Simulation summary

Compound; Symmetry; System; measured; Functional; Remark; Result
CuBiS2; Pnma; -0.8% uniaxial strain along [001]; unstrained CuBiS2 (Pnma): thermal conductivity 0.5 W/(m K) (300 K); DFT (PBEsol); -; "lowest optical-branch frequency at the BZ center (negative for an imaginary mode) 25.35 cm^-1; lattice thermal conductivity at room temperature, averaged over x, y and z 2.763 W/m·K; average κL at room temperature (isotopically pure) 2.767 W/m·K"
PdPr2BaO5; #127; -; volume 15.03 Å³/atom (diffraction); r2SCAN meta-GGA; -; V/N 15.3 Å³ per atom
Mg2MnIr5B2; P4/mbm; -; -; r2SCAN meta-GGA; -; "maximum local moment m_max 3.42 μB; spontaneous magnetization 0.00 T; absolute value of the spin polarization at EF 0.00 %; energy change from FM to the most stable non-FM ordering -128 meV per magnetic atom"
NiAs-type magnesium selenide; #194; -; -; r2SCAN meta-GGA; -; "root-mean-square displacement of Mg along one axis at 298 K 0.105 Å; root-mean-square displacement of Se along one axis at 298 K 0.086 Å"
tetragonal hafnia; -; strained +5.4% in shear between [001] and [110]; -; DFT (PBEsol); -; lowest optical-branch frequency at the BZ center (negative for an imaginary mode) 104.3 cm^-1
Co3(P2O7)2; P21/c; -; -; r2SCAN+U; -; separation of the two highest valence bands in the VBM spin channel 0.51 eV
AlB2-type MgB2; P6/mmm; -; volume 9.68 Å³/atom (diffraction); r2SCAN meta-GGA; -; V/N 9.6 Å³ per atom
Zn2PI; I-42d; -; -; r2SCAN+rVV10; -; "Zn 3d electron count per atom (filled states) 10; occupied Zn 3d band center relative to the valence band maximum -6.52 eV; P 3p electron count per atom (filled states) 4.7; occupied P 3p band center relative to the valence band maximum -2.00 eV; I 5p electron count per atom (filled states) 5.6; occupied I 5p band center relative to the valence band maximum -2.88 eV"
trigonal Er2O2Se(01-11)/tetragonal SnO2(101); -; -; -; r2SCAN+rVV10 with HSE06 band edges; 4f levels left out; "valence band offset ΔEv (positive if lower in SnO2) 2.14 eV; conduction band offset ΔEc (positive if lower in SnO2) 2.26 eV"
Li2Nb2SeS3; P3m1; -; -; r2SCAN meta-GGA; -; specific isochoric heat capacity cv at T = 298 K 0.465 J/(g K)
Na4Sn2Si3O12; R-3c; -; -; r2SCAN shifted to the HSE06 gap; -; "direct absorption onset at α = 1 μm⁻¹ 6.32 eV; calculated offset of the absorption onset above the band gap 1.10 eV; direct absorption onset at α = 10 μm⁻¹ 6.86 eV; direct optical absorption coefficient α at λ = 589 nm 0.00 per μm; maximum theoretical PV efficiency for a 0.5-micrometer-thick absorber (direct absorption only) 0.0 %"
chalcopyrite BeSiAs2; I-42d; temperature: 300; -; Boltzmann equation in PBEsol; -; "average lattice thermal conductivity at room temperature from the Boltzmann transport equation (PBEsol) 115.01 W/m·K; smallest eigenvalue of κ_lat (PBEsol, phonon BTE, T = 300 K) 114.69 W/m·K; ratio of κph in the most conductive direction to that in the least conductive (300 K, Boltzmann equation, PBEsol) 1.01; mean frequency-normalised phonon broadening at room temperature from Boltzmann transport with the PBEsol functional 0.21 %; interband tunnelling share of κ_lat at room temperature (Boltzmann equation, PBEsol functional) 0.36 %"
RhFeZr2; #123; -; -; r2SCAN meta-GGA; -; heat of formation -0.48 eV per atom
NpSc2K3Te6; #12; -; -; HSE06 hybrid DFT; -; calculated energy band gap 1.58 eV
GaIn3Mg4; #123; (110) face, 6.8 Å thick film; -; HSE06 hybrid DFT; -; mean density of states in a window of roughly ±0.2 eV centred on EF 0.452 states/eV per atom
4H-silicon carbide; #186; V_Si-P_Si; -; HSE06 hybrid DFT; "P_Si–v_Si(+1) can rearrange into a lower defect; P_Si–v_Si can rearrange into a lower defect; v_Si can rearrange into a lower defect"; pair binding energy (Fermi level at the valence band maximum, positive if bound) 0.11 eV
BiScS3; #161; -0.8% uniaxial deformation along [1-100]; -; PET-OMAD-S (machine-learned potential); -; lowest optical-branch frequency at the BZ center (negative for an imaginary mode) 57.87 cm^-1
AlCu6Li; #187; -; -; r2SCAN meta-GGA; -; "Fermi-level DOS projected onto Cu 3d orbitals (per eV per Cu atom) 0.083; Fermi-level DOS projected onto Al 3p orbitals (per eV per Al atom) 0.42"
AlGdH6; #166; -; -; DFT (PBEsol); -; "crystal density 4.729 g/cm³; mean nearest-neighbour (NN) spacing 1.794 Å; unit-cell parameter a 6.213 Å; lattice constant c 5.996 Å; mean bond length between the Gd site and its 12 nearest neighbours 2.285 Å"
SnHgCu2TeS3; #8; p-type transport; -; r2SCAN + SOC; The undoped crystal's own electrons and holes change the coefficient by 10 μV/K or more up to 10¹⁹ per cm³ at 300 K, up to 10²⁰ at 600 K and up to 10²⁰ at 900 K, and the second set's often at heavier doping and lower temperature too. Those values, of which some even have their sign reversed, hang on the gap, and on giving electrons and holes the same relaxation time. r2SCAN usually makes a gap too narrow. HSE06 gives these bands a gap of 0.51 eV; "peak relaxation-time-normalized power factor at room temperature 14 ×10¹⁰ W/(m K² s); peak relaxation-time-normalized power factor at 600 K 39 ×10¹⁰ W/(m K² s); peak relaxation-time-normalized power factor at 900 K 59 ×10¹⁰ W/(m K² s)"
chalcopyrite cadmium tin arsenide; -; (100) in-plane biaxial strain of -1.5%; unstrained CdSnAs2 (chalcopyrite, I-42d): a = 6.093, c = 11.936 Å (300 K), density 5.72 g/cm³; r2SCAN meta-GGA; -; "lattice constant c 11.85 Å; crystal density 5.650 g/cm³; mean nearest-neighbour (NN) spacing 2.622 Å; smallest first-neighbour distance of arsenic 2.612 Å; maximum first-shell As–neighbour separation r_max 2.648 Å; εzz (z normal to the (100) plane) 1.681 %"
SnZnCuHf; #47; -; -; r2SCAN meta-GGA; -; V/N 17.2 Å³ per atom
AuFeSc2; #123; -; -; r2SCAN meta-GGA; -; "⟨V_Bader⟩(Sc) 11.2 Å^3; ⟨V_Bader⟩(Fe) 21.9 Å^3; ⟨V_Bader⟩(Au) 26.9 Å^3"
glassy Zr-Hf-O-N (cation ratio Zr:Hf = 57:43, N/(N+O) = 0.35); -; -; -; r2SCAN with HSE06's shift; a learned potential made the glass; "calculated Tauc optical gap 3.396 eV; n (λ = 633 nm) 2.441"
C8H10FN3O5; P21; -; -; HSE06 hybrid DFT; -; "calculated lowest direct bandgap 4.56 eV; calculated E_gap with SO coupling 4.57 eV"
Ta(110)/HfO2(001) (tetragonal zirconia type) stack; -; -; -; r2SCAN+rVV10; this method failed a lab check: a work of adhesion's change between two substrates; "separation work 2.42 J/m²; work of adhesion (limited to the metal's work of cohesion) 2.42 J/m²; θc 98.9 °"
pyrochlore Zr2Lu2O7; #227; -; -; HSE06 hybrid DFT; -; heat of formation -3.57 eV per atom
Pd4SnSe8; F-43m; -; -; r2SCAN meta-GGA; -; calculated E_gap with SO coupling 0.00 eV
ZnPdDy; #189; -; -; r2SCAN meta-GGA; -; "reflectance at 450 nm 47 %; reflectance at 550 nm 48 %; reflectance at 633 nm 60 %; reflectance at 650 nm 61 %"
CuNbO3; C2/m; -; -; r2SCAN + SOC; "The undoped crystal's own electrons and holes change the coefficient by 10 μV/K or more up to 10¹⁹ per cm³ at 900 K, and the second set's often at heavier doping and lower temperature too. Those values, of which some even have their sign reversed, hang on the gap, and on giving electrons and holes the same relaxation time. r2SCAN usually makes a gap too narrow. HSE06 gives these bands a gap of 2.19 eV; The holes are so heavy that they may hop rather than move in bands, which the calculation assumes"; "undoped conductivity σ divided by scattering time τ at 600 K 0.00012 ×10¹⁸ per Ω m s; undoped conductivity σ divided by scattering time τ at 900 K 0.0070 ×10¹⁸ per Ω m s"
glassy HfAlNbOx (Hf:Al:Nb = 53:39:8); -; -; -; r2SCAN+rVV10; "a learned potential made the glass; this method failed its lab check; its conductivities tend to be low"; thermal conductivity (Allen-Feldman, 600 K) 1.04 W/m·K
In2RhNi; #123; -; -; r2SCAN meta-GGA; -; "free-carrier plasma frequency 5.73 eV; Fermi-surface rms average of vF 5.91 ×10⁵ m/s; electrical resistivity times electron MFP 9.58 ×10⁻¹⁶ Ω m²; smallest principal plasma frequency 4.40 eV; maximum Drude plasma frequency 6.29 eV; best-axis ρλ 7.88 ×10⁻¹⁶ Ω m²"